[r2SCAN] Tb2CuGe4O12 [#2], 300 K: cubic anharmonic force as a percentage of the harmonic force at classical thermal displacements = 15, % of heat-carrying phonon scattering from 4ph processes = 14, percentage contribution of tunneling to thermal conductivity = 9
[r2SCAN] pyrite iron(II) disulfide: vibrational free energy F_vib at T = 50 K = 61 meV atom⁻¹, vibrational free energy F_vib at T = 100 K = 60 meV atom⁻¹, vibrational free energy F_vib at T = 200 K = 54 meV atom⁻¹, vibrational free energy F_vib at T = 298 K = 40 meV atom⁻¹, vibrational free energy F_vib at T = 600 K = -40 meV atom⁻¹, vibrational free energy F_vib at T = 1000 K = -203 meV atom⁻¹
[r2SCAN] Ni2MnGa [#225]: E_f = -0.4 eV/atom [observed: formation enthalpy = -119.2 kJ/mol (298 K, direct reaction calorimetry)]
[PBEsol+DMFT at 600 K with a fixed double counting, paramagnetic] Ni4Pd11In [#139], double counting: fixed, kelvin: 600: PM-state E_gap (DMFT) = 0.0 eV, largest long-lived local moment of the paramagnet along a single axis from dynamical mean-field theory = 0.80 μB, highest DMFT-calculated instantaneous local moment along the quantization axis = 1.06 μB
[r2SCAN] NbCoIr [#194]: DOS(E_F) (with SOC) = 0.52 per eV per atom, spin-orbit-corrected cohesive energy E_coh = 6.17 eV/atom
[r2SCAN] YTiAl4 [#216]: ε_2^inter(3 eV) = 20, ε_2^inter(5 eV) = 9.5
[r²SCAN+U] KBe2CrF8 [#148]: magnitude of C_Q(Be) = 0.558 MHz, highest nuclear quadrupole resonance frequency of beryllium = 0.279 MHz, main component V_zz of the EFG tensor at Cr = -0.59 ×10²¹ V/m², EFG asymmetry parameter η at the Cr site = 0.00, magnitude of C_Q(Cr) = 2.15 MHz, highest nuclear quadrupole resonance frequency of chromium = 1.08 MHz
[HSE12] double perovskite La2FeCoO6 (11-20) surface [#148], 8.2 Å slab: magnetic moment per atom = 0.6 μB per atom
[MVS] GaAl2PBi2 [P3m1], on the lattice of GaAl2PSb2: mean density of states in a window of roughly ±0.2 eV centred on E_F = 0.030 states/eV per atom
[HSE06] GaCrSnO6 [#102]: computed minimum direct energy gap = 1.34 eV
[PBEsol] TiIrCuAl6 [#99]: elastic stiffness c33 = 184.0 GPa, elastic stiffness c44 = 55.45 GPa, Poisson's ratio (Voigt–Reuss–Hill average) = 0.281, aggregate compressional wave velocity V_P = 5.976 km s⁻¹, S-wave velocity of the polycrystalline material = 3.299 km s⁻¹, Debye temperature (elastic) = 423.7 K
[r2SCAN] PrAlH6 [#166]: magnitude of C_Q(H) = 0.048 MHz, highest nuclear quadrupole resonance frequency of hydrogen = 0.044 MHz